Simulation summary

In experiments on unstrained SnO2 (rutile, P42/mnm), the band gap is 3.8 eV (powder, UV-vis-NIR diffuse reflectance). According to M08-SO, rutile tin(IV) oxide (P4₂/mnm) (+3% biaxial strain in the (100) plane) has a calculated smallest valence-to-conduction band gap at the same k-point of 5.754 eV. According to HSE06, InBa₂PO₆ (Fm3̄m) (+0.75% biaxial strain in the (001) plane) has a calculated smallest valence-to-conduction band gap at the same k-point of 2.192 eV, a ΔE vs. the undeformed cell of 1.176 meV atom⁻¹ and an avg. in-plane stress (+ = tension) of 2.025 GPa.